Calculated properties

[r²SCAN+D3(BJ)-ATM] silver indium telluride (AgInTe2) in C2, no. 5: mean atomic volume = 34 Å³ per atom [measured: AgInTe2 (I-42d): volume 33.02 Å³/atom (diffraction)]